DFT results

Crystal	Space group	System	Theory	Remark	Result	observed
TlZnGaS4	I-4	-	r²SCAN+rVV10	-	calculated min. direct gap 1.55 eV	-
Mo$_2$ThB$_6$	No. 71	-	r2SCAN	-	room-temperature resistivity 16.4 μΩ·cm	-
ZnCu$_2$O$_3$	No. 164	-	r2SCAN	-	mass per unit volume 7.056 g cm⁻³; mean nearest-neighbour distance 2.108 Å; cell length a 2.992 Å; c-axis length 7.301 Å; average distance from the Cu site to its 6 nearest neighbors 2.111 Å	-
rock-salt NbC	No. 225	(001) biaxial strain, ε = +0.8%	revPBE	-	N(E) within ~0.2 eV of E$_F$ 0.381 states/eV per atom; mean Fermi speed 7.868 10⁵ m/s; ΔE vs. the undeformed cell 2.807 meV/atom; average in-plane normal stress (+ tensile, − compressive) 5.159 GPa	-
Zn$_2$CaP$_2$	No. 164	uniaxial strain ε = -1% along [0001]	RPBE+D3	-	reciprocal of the direction-averaged inverse hole effective mass 0.232 m_0; ΔE vs. the undeformed cell 0.671 meV/atom; uniaxial stress (tension positive) -1.020 GPa	-
TaPd2	Immm	-	PBEsol	-	mean atomic volume 15.3 A^3/atom	volume = 15.36 Å³/atom (diffraction)
Hf4TiN5	I4/mmm	-	LDA	-	N(E) within ~0.4 eV of E$_F$ 0.332 states/eV per atom	-
NaSrOsTcO6	P21	-	r2SCAN	-	mass per unit volume 6.99 g cm⁻³; E$_{compound}$ − E$_{competing}$ phases 7 meV/atom; cohesive energy 5.36 eV/atom	-
GaRuLa	No. 129	-	PET-MAD-S 1.6 (machine-learned potential)	-	elastic constant C$_{44}$ 15.34 GPa; ν$_H$ 0.245	-
ordered Hf$_{0.75}$Ti$_{0.25}$O$_2$	No. 38	-	PBE	-	mass per unit volume 8.844 g cm⁻³; mean nearest-neighbour distance 2.003 Å; cell length a 3.563 Å; lattice constant b 7.100 Å; c-axis length 10.56 Å; average distance from the Ti site to its 4 nearest neighbors 1.959 Å	-
PtLaGe	No. 109	-	r2SCAN	-	mass per unit volume 9.76 g cm⁻³; E$_{compound}$ − E$_{competing}$ phases -69 meV/atom; cohesive energy 5.70 eV/atom; N(E$_F$) 0.57 per eV per atom	-
Eu2PtAsCl	R3m	-	r2SCAN	-	net magnetic moment μ 2.82 Bohr magnetons per atom	-
ordered Ta$_{0.75}$Nb$_{0.25}$C	No. 139	-	r2SCAN	-	formation energy -0.73 eV/atom	-
Si: the Si(001) surface with 1 B, 1 C, 1 Si and 1 H added, structure c951d0	-	-	r2SCAN	-	E − E$_{start}$ -2.07 eV	-
WSeTe	-	two-dimensional crystal	optB88-vdW	doubtful	VBM depth below vacuum 5.55 eV	-
MgLiSb	No. 186	-	r2SCAN	-	mean atomic volume 24.4 A^3/atom	-
TiMg$_2$S$_4$	No. 65	-	HSE06	-	calculated band gap 1.46 eV	-
NiMnF6	R-3	-	r²SCAN+U	-	largest local moment 2.56 μB; μ$_{0M}$ 0.64 T; energy advantage of parallel spin alignment over the best alternative arrangement 5 meV per magnetic atom	saturation moment per atom = 0.569 μB (LiSbF6 type, 4.2 K, magnetization vs 1/H)
Sr$_2$Sb$_2$O$_2$Se$_3$	No. 12	-	r2SCAN	-	mass per unit volume 5.30 g cm⁻³; E$_{compound}$ − E$_{competing}$ phases -18 meV/atom; cohesive energy 4.11 eV/atom	-
WCrCl$_6$	No. 10	gap: own, wavelength: 589, thickness: 500	r²SCAN+U with independent particles and r²SCAN+U's gap, where absorption reaches 1 per μm	-	E(α = 1 μm⁻¹) 3.05 eV	-
Fe$_3$Tl$_4$Cl$_{12}$	No. 139	-	r²SCAN+U+rVV10 fit to orders, Monte Carlo	-	T_N (fit to magnetic configurations) 383 K	-
CdCSe3	R-3c	-	PBEsol	without LO-TO splitting	ω$_{max}$(Γ) 781 cm⁻¹	-
RhBa$_2$NaO$_6$	No. 44	-	r2SCAN	-	mass per unit volume 5.72 g cm⁻³; E$_{compound}$ − E$_{competing}$ phases 46 meV/atom; cohesive energy 4.57 eV/atom	-
NbWS4	Cm	sheet, 2 layers	rev-vdW-DF2	-	cleavage energy 0.46 J m⁻²	-
MnF$_4$	No. 122	-	r²SCAN+U	-	mean sound velocity (Debye average) 1.33 km s⁻¹; max. P-wave velocity V$_P$ over all directions 2.59 km s⁻¹; slowest speed of sound in any crystal direction 1.14 km s⁻¹; longitudinal acoustic impedance of the polycrystalline aggregate 3.5 MRayl; Cahill's glass limit of the phonon thermal conductivity at 300 K 0.30 W/(m K)	-
Pb$_2$SbTe$_2$	No. 166	-	r²SCAN+rVV10	-	mean atomic volume 33.1 A^3/atom	-
MnRuO4	P21/c	-	r²SCAN+U	-	current spin polarization along the optimal direction 0.0 %; maximum altermagnetic splitting ΔE$_{max}$ 0.00 eV; avg. altermagnetic splitting ΔE$_{avg}$ 0.000 eV; altermagnetic (AM) stabilisation energy ΔE = min(E$_{non}$-AM) − min(E$_{AM}$) -2.1 meV per magnetic atom	-
BePdSc	No. 62	-	r2SCAN	-	mass per unit volume 5.89 g cm⁻³; cohesive energy 4.59 eV/atom; N(E$_F$) 0.49 per eV per atom	-
AlB2-type YB$_2$	-	under 12 GPa	MACE-MPA-0 (machine-learned potential)	-	mean atomic volume 11.2 A^3/atom	YB2 (P6/mmm) at ambient pressure: volume = 11.98 Å³/atom (diffraction)
TiNiSi-type SnPtLa	No. 62	-	PBEsol	-	mean atomic volume 23.4 A^3/atom	volume = 23.63 Å³/atom (diffraction)
tetragonal CoLa$_2$O$_4$	No. 139	-	r²SCAN linear response, Monte Carlo	-	T_N (linear response) 252 K	CoLa2O4 (K2NiF4 type): Néel temperature = 275 K
MoO$_3$·2H$_2$O	No. 1	-	r²SCAN+rVV10	-	mass per unit volume 2.81 g cm⁻³; E$_{compound}$ − E$_{competing}$ phases 15 meV/atom; cohesive energy 4.42 eV/atom	MoO3(H2O)2 (P21/c): density = 3.12 g/cm³